Computed values

tetragonal Cd2 Pb1 S2 Te1 [I-4m2, no. 119], on the lattice of Cd2HgS2Te; DFT (PBEsol); lowest ω$_{opt}$(Γ) (< 0 if imaginary): -35.27 cm⁻¹
rhombohedral F6 Sn1 Sr1 [R-3m, no. 166]; r2SCAN meta-GGA; lowest ω$_{opt}$(Γ) (< 0 if imaginary): -67.97 cm⁻¹; average high-frequency dielectric constant: 2.251; n$_∞$ (orientational average): 1.500; Δn (n$_e$ − n$_o$): 0.031
tetragonal Cr1 Nb2 Zn1 [P4/mmm, no. 123]; r2SCAN meta-GGA; lowest ω$_{opt}$(Γ) (< 0 if imaginary): 123.5 cm⁻¹
tetragonal Al1 Cu3 Ni1 [I4mm, no. 107]; EAM (force field) (remark: doubtful: it relaxed to a cell whose proportions differ from the given one's by over 8%); lowest ω$_{opt}$(Γ) (< 0 if imaginary): 124.4 cm⁻¹
2H-SiC [P6$_3$mc, no. 186], +2.4% biaxial strain in the (11-20) plane; r2SCAN meta-GGA; lowest ω$_{opt}$(Γ) (< 0 if imaginary): 268.5 cm⁻¹; average high-frequency dielectric constant: 6.728; n$_∞$ (orientational average): 2.594 [expt.: unstrained SiC (2H, P63mc): refractive index 2.6686 (at 500 nm); unstrained SiC (P63mc): electronic permittivity 6.51 (in the basal plane, long-wavelength limit of Cauchy fit to measured indices)]
triclinic Ga1 Na1 P2 S3 Se3 [P1, no. 1]; HSE06+D3; lowest ω$_{opt}$(Γ) (< 0 if imaginary): 56.13 cm⁻¹
monoclinic C1 K4 N4 Si1 [C2/m, no. 12]; r2SCAN meta-GGA; lowest ω$_{opt}$(Γ) (< 0 if imaginary): 73.85 cm⁻¹; average high-frequency dielectric constant: 2.871; n$_∞$ (orientational average): 1.694
AlB2P2As [Imm2], +1% biaxial strain in the (100) plane; DFT (PBEsol); lowest ω$_{opt}$(Γ) (< 0 if imaginary): 111.1 cm⁻¹
tetragonal Co1 Pd1 Sn4 [P4/mmm, no. 123]; r2SCAN meta-GGA; lowest ω$_{opt}$(Γ) (< 0 if imaginary): 76.73 cm⁻¹
cubic ordered In$_{0.25}$Al$_{0.75}$As [P-43m, no. 215], +0.8% uniaxial strain along [001]; DFT (PBEsol); lowest ω$_{opt}$(Γ) (< 0 if imaginary): 65.89 cm⁻¹; isotropic average of the lattice thermal conductivity tensor at 300 K: 23.16 W/m-K; basal-plane (⊥ c) lattice thermal conductivity at T = 300 K: 23.11 W/m-K; c-axis component of the lattice thermal conductivity tensor at 300 K: 23.25 W/m-K; directionally averaged lattice thermal conductivity at 300 K without isotope scattering: 23.20 W/m-K
tetragonal Pt1 Ta1 [P4/nmm, no. 129], +3% biaxial strain in the (100) plane, other dimensions held; r2SCAN meta-GGA; lowest ω$_{opt}$(Γ) (< 0 if imaginary): 95.08 cm⁻¹
rhombohedral Cs2 F6 In1 Rb1 [R-3, no. 148]; r2SCAN meta-GGA; lowest ω$_{opt}$(Γ) (< 0 if imaginary): 18.19 cm⁻¹; average high-frequency dielectric constant: 2.173; n$_∞$ (orientational average): 1.474; Δn (n$_e$ − n$_o$): -0.001
SrBaO4 [C2], on the lattice of SrCaO4; r2SCAN meta-GGA; lowest ω$_{opt}$(Γ) (< 0 if imaginary): 35.33 cm⁻¹; average high-frequency dielectric constant: 3.507; n$_∞$ (orientational average): 1.873
monoclinic Ge4 Hf1 Ta1 [C2/m, no. 12]; DFT (PBEsol); lowest ω$_{opt}$(Γ) (< 0 if imaginary): 105.1 cm⁻¹
tetragonal Ba1 H1 N1 [I4mm, no. 107]; r2SCAN meta-GGA; lowest ω$_{opt}$(Γ) (< 0 if imaginary): 163.1 cm⁻¹; average high-frequency dielectric constant: 4.519; n$_∞$ (orientational average): 2.126; Δn (n$_e$ − n$_o$): -0.093
CsKLi2Sn2S4 [Cm]; HSE06 hybrid DFT; lowest ω$_{opt}$(Γ) (< 0 if imaginary): 26.26 cm⁻¹